r²SCAN run on Al3AgSc2 [Fmmm] finished: average Bader charge of Sc = 1.42 e, average Bader charge of Ag = -1.90 e, average Bader charge of Al = -0.31 e
HSE run on zinc selenide (ZnSe) [P6422] finished: frequency of the highest optical mode at Γ in the computed cell = 226.8 1/cm
HSE run on CrGaGeO6 [P42nm] finished: calculated band gap Eg = 0.87 eV
HSE run on SnNi6TeSe [I4mm] finished: calculated band gap Eg = 0.00 eV
r²SCAN run on B4 magnesium oxide, at 300 K finished: κ_lat = 110 W/(m·K), isotopically pure lattice thermal conductivity = 120 W/(m·K), lattice thermal conductivity κL for 100 nm grains = 61 W/(m·K), lattice thermal diffusivity (D_lat) = 43 mm²/s, volumetric specific heat at constant volume = 2.54 MJ/(m³ K), heat-capacity-weighted anharmonic phonon linewidth as a percentage of frequency = 0.43; vs experiment: MgO (Fm-3m): thermal conductivity = 53 W/(m K) (300 K, time-domain thermoreflectance)
r²SCAN run on GaCoFe2N [P4/mmm] finished: Fe magnetic moment = 2.09 Bohr magnetons, Co magnetic moment = 1.13 Bohr magnetons, Ga magnetic moment = -0.14 Bohr magnetons, N magnetic moment = 0.07 Bohr magnetons
GGA-PBEsol run on diiron silicide (Fe2Si) [P-3m1], spins alternating (11-20) planes (remark: doubtful: a label or description may not fit the structure that was computed) finished: magnetic moment per atom = 0.00 μ_B/atom
r2SCAN+rVV10 and r2SCAN run on In4As3P [P-43m] finished: band center of the strongest IR absorption = 216 1/cm, intensity of the strongest infrared line = 1184 km/mol, infrared intensity sum = 2174 km/mol, ωLO,max = 314 1/cm